Americium has a first ionization potential of 5.97 eV.

Ruthenium's first ionization potential is 7.36 eV.

What is the first ionization potential of titanium? It is 6.83 eV.

Tables give the first ionization potential of magnesium as 7.65 eV.

The first ionization potential of platinum is 8.96 eV.

The first ionization potential of krypton is 14.00 eV.

The measured first ionization potential of oxygen is 13.62 eV.

What is the first ionization potential of praseodymium? It is 5.47 eV.

What is the first ionization potential of neon? It is 21.56 eV.

Plutonium's first ionization potential is 6.03 eV.